Computed values

Formula  Symmetry  System  Functional  Remark  Result  experiment
GaMo4Se4S4  F-43m  -  DFT (r2SCAN)  -  energy above the convex hull 0.0 meV atom⁻¹; cohesive energy (E_coh) 4.48 eV/atom; ρ_calc 5.76 g/cm³  -
Sc4GeS3  I4/mmm  -  DFT (r2SCAN)  -  electronic DOS at the Fermi energy 0.37 per eV per atom  -
YScN2  R-3m  -  DFT (r2SCAN)  -  dimensionless Fröhlich coupling strength for electrons 0.601; stabilisation energy of the electron polaron 44 meV; e⁻ polaron eff. mass 0.26 m_e; hole polaron coupling constant (Froehlich alpha) 0.820; hole polaron binding energy 61 meV; polaron-renormalized hole effective mass 0.56 m_e  -
pyrochlore Cd2Ta2O7  -  -  DFT (r2SCAN)  -  volume 13 A^3/atom  volume = 12.71 Å³/atom (diffraction)
Ag2FeGeSe4  Pmn21  -  DFT (r2SCAN)  -  average Bader volume per Ag atom 23.4 Å3; average Bader volume per Fe atom 14.7 Å3; average Bader volume per Ge atom 16.5 Å3; average Bader volume per Se atom 30.0 Å3  -
Ti6PdSb(111) slab  Pm-3  terminated by half a plane of Sb, with 3 Ti beneath  DFT (r2SCAN)  -  Sb surface-atom displacement along the outward normal, referenced to the slab center 0.05 Å  -
PdO2  R-3m  -  r2SCAN+rVV10  -  average vibrational frequency of the palladium atoms 267 cm^-1; average vibrational frequency of the oxygen atoms 502 cm^-1  -
SrGeO3(211) slab  Pm-3m  terminated by half a plane of O, with SrGeO beneath, from the bulk band edges  DFT (r2SCAN)  -  surface ionization potential (IP) 6.6 eV  -
monoclinic ZrO2  P21/c  Ga on Zr's site next to Y on Zr's site  PBE0  the host may rearrange around Ga_Zr–Y_Zr(0)  (0/2−) defect level above the top of the valence band 1.83 eV  -
TiVSbO6  P42nm  -  r2SCAN+U  -  formation energy per atom -2.5 eV/atom  -
Ag7Au  Fm-3m  -  DFT (r2SCAN)  -  ε″ (interband, 3 eV) 2.7; ε″ (interband, 5 eV) 4.3  -
ZrTi5Ga3  P63/mcm  -  DFT (r2SCAN)  -  formation energy per atom -0.4 eV/atom  -
w-AlN  -  H-C pair (H_i–C_N)  hybrid DFT (HSE06)  C_N–H_i(+4) may not be converged  defect magnetic moment μ in the q = +4 state 0 Bohr magnetons  -
CrTiMoO6  P42nm  double counting: following, kelvin: 600  PBEsol+DMFT at 600 K  -  magnetic-ion contribution to the states at the poorer edge of the DMFT gap (0 if there is no gap or a wide band sets it) 66 %  -
NiOsF6  R-3  -  r2SCAN+U  -  volume 12 A^3/atom  -
C9H8MgN2O6  Cc  -  r2SCAN+rVV10  -  2p-projected electron count per O site in the occupied bands 4.9; centre of gravity of the occupied O 2p states with respect to the top of the valence band -3.70 eV  -
Mg2InN  P63/mmc  -  DFT (r2SCAN)  -  CIELAB lightness L* 85; a* value 0.00; b* 8; chroma in the CIE L*a*b* colour space 8  -
Ba7Al4Si9  Fmm2  -  DFT (r2SCAN)  -  5p-projected electron count per Ba site in the occupied bands 6.0; occupied Ba 5p band center relative to the Fermi level -13.84 eV; 3p-projected electron count per Al site in the occupied bands 2.4; occupied Al 3p band center relative to the Fermi level -3.55 eV; 3p-projected electron count per Si site in the occupied bands 3.4; occupied Si 3p band center relative to the Fermi level -2.59 eV  -
Ba2HfAs3  Cmcm  -  r2SCAN+rVV10  -  C11 77.7 GPa; C12 31.7 GPa; C13 28.3 GPa; C22 100 GPa; C23 32.0 GPa; C33 64.9 GPa  -
MgIn8  I4/mmm  -  DFT (LDA)  doubtful  DOS within ~0.2 eV of EF 0.381 states/eV per atom  -
CsSrMnCl6  C2  -  r2SCAN+U+rVV10  -  effective mass mn* for electrons 2° away from [101] 5.6 m_e; b-axis electron effective mass 10 m_e  -
Al5P3Bi2  R3m  -  DFT-PBEsol  -  bulk elastic modulus 62 GPa  -
KPtO2  Cmcm  -  r2SCAN shifted to the HSE06 gap  -  refractive index na at 589 nm 1.71; refractive index along the b axis at 589 nm 2.08; refractive index at 589 nm for light polarized along c 1.47  -
I-42d SiO2(110) on Pnma PbCl2(001)  -  -  r2SCAN+rVV10  -  shortest interatomic distance across the interface 2.05 Å  -